Simulation summary

compound	symmetry	method	volume V at room temperature [A^3/atom]	density ρ at room temperature [g/cc]	bulk modulus without zero-point or thermal effects [GPa]	B(0 K) [GPa]	B(300 K) [GPa]	Cp at room temperature [J/(mol K)]	expt.
ordered Hg0.5Cd0.5Te	R3m	r2SCAN+rVV10	34.82	6.77	43	42	42	49.0	-
eulytine (bismuth orthosilicate) (Bi4Si3O12)	-	r2SCAN	14.56	6.68	66	63	62	346	volume = 14.38 Å³/atom (diffraction), density = 6.6 g/cm³ (eulytite), heat capacity = 354.7 J/(mol K) (single crystal, 298 K)
Y2SiO4(CO3)	P-1	r2SCAN	11.54	4.32	138	135	133	182	volume = 11.40 Å³/atom (diffraction), density = 4.47 g/cm³ (iimoriite)
AlB2-type magnesium diboride (MgB2)	P6/mmm	r2SCAN	9.70	2.62	149	143	142	49.8	volume = 9.68 Å³/atom (diffraction), density = 2.57 g/cm³ (hexagonal, 298 K), bulk modulus = 155 GPa (hexagonal MgB2 (AlB2 type), powder, 300 K, synchrotron x-ray diffraction in diamond anvil cell), heat capacity = 11.43 cal/(mol K) (293 K)
YIr3B2	P6/mmm	r2SCAN	13.50	14.08	261	257	252	133.8	YIr3B2 (C2/m): volume = 13.18 Å³/atom (diffraction)
tungsten sulfoselenide (WSeS)	P-3m1	r2SCAN+rVV10	19.51	8.36	40	39	37	66.6	-
Fe2MnAl	I4mm	r2SCAN	12.83	6.26	114	111	108	94.4	-
Sr3Al2N4	Pnna	r2SCAN	15.86	4.34	93	90	89	176.4	Sr3Al2N4 (orthorhombic): density = 4.38 g/cm³ (single crystal, calculated from lattice parameters)